First-principles data

TiWMoNi in F$\bar{4}$3m by rSCAN → computed band gap 0.00 eV
Al3PS3 in Pmn21 by HSE06 → computed band gap 2.63 eV
VSiN$_{3}$ in Cc by evGW0 → computed band gap 2.76 eV
Tl$_{2}$Lu$_{3}$AsSe$_{4}$ in R$\bar{3}$m by r2SCAN+rVV10 → computed band gap 0.65 eV
HfGeSi$_{2}$O$_{8}$ in Imm2, at p = 20 GPa by HSE06@PBE → computed band gap 5.22 eV
CsLiMoO$_{4}$ in F$\bar{4}$3m by r2SCAN → computed band gap 4.96 eV [measured: optical gap = 4.2 eV (single crystal, optical absorption edge)]
ZrSnO$_{4}$ in Cmmm by r2SCAN → computed band gap 2.84 eV
zinc blende GaP in F$\bar{4}$3m by HSE06 → computed band gap 2.26 eV [measured: band gap = 2.24 eV (300 K)]
Cu$_{2}$WSe$_{4}$ in I$\bar{4}$2m by HSE06 → computed band gap 1.96 eV
ZnSiO$_{3}$ in R$\bar{3}$c by PBE → computed band gap 2.61 eV
LaBiI$_{2}$F in P$\bar{3}$m1 by r2SCAN → computed band gap 0.17 eV
GaAlO$_{3}$ in R32 by HSE06 → computed band gap 6.06 eV [measured: GaAlO3 (alloy, R-3c): band gap = 6.45 eV (film, XPS energy-loss onset)]
MgInAlO$_{4}$ in R3m, at p = 4 GPa by PBEsol → computed band gap 2.76 eV
Ba$_{4}$SbI$_{5}$ in Immm by HSE06 → computed band gap 1.96 eV
Na$_{2}$MgC$_{4}$ in I$\bar{4}$2d by DD-r2SCANH → computed band gap 7.43 eV
WMoS4 in Pmm2 by HSE06 → computed band gap 1.78 eV [measured: WMoS4 (alloy, P63/mmc): band gap = 1.4 eV (photoluminescence at ambient conditions)]
BiTeCl in P63mc by HSE06+D3 → computed band gap 1.72 eV [measured: band gap = 0.7 eV (polar hexagonal layered, optical spectroscopy)]
SrPb in Pm$\bar{3}$m by LDA → computed band gap 0.00 eV
CuScO$_{2}$ in R$\bar{3}$m by HSE06 → computed band gap 2.81 eV [measured: optical gap = 3.88 eV (3-layer polytype, powder, UV-vis absorption spectra)]
La$_{2}$ScAlO$_{6}$ in R$\bar{3}$, (0001) in-plane biaxial strain of +1.6% by PBE0 → computed band gap 6.76 eV
defect chalcopyrite CdGa$_{2}$Se$_{4}$ by HSE06 → computed band gap 2.40 eV [measured: band gap = 2.43 eV]
K$_{2}$SiH$_{6}$ in P6$_{3}$mc by HSE06 → computed band gap 3.04 eV
Y$_{3}$FeC in Cmcm by PBE → computed band gap 0.00 eV
rock salt ThN by PBE → computed band gap 0.00 eV
OsPS in P21/c by HSE06 → computed band gap 1.40 eV
beta-VO(PO$_{4}$) by r2SCAN+rVV10 → computed band gap 2.04 eV
Au2S in Pn-3m by G0W0 with spin-orbit coupling → computed band gap 2.78 eV
Cs$_{2}$SnP$_{2}$ in Ibam by HSE06 → computed band gap 2.06 eV
RbK2Au3Sb2 in R-3m by HSE06 → computed band gap 1.38 eV
LiTlO in Pmmn by r2SCAN+rVV10 → computed band gap 0.90 eV
YSc$_{4}$N$_{5}$(100) surface in C2/m, 18.8 Å thick layer by revPBE → computed band gap 0.33 eV
CuOsO2 in R-3m, no spin by r2SCAN → computed band gap 0.00 eV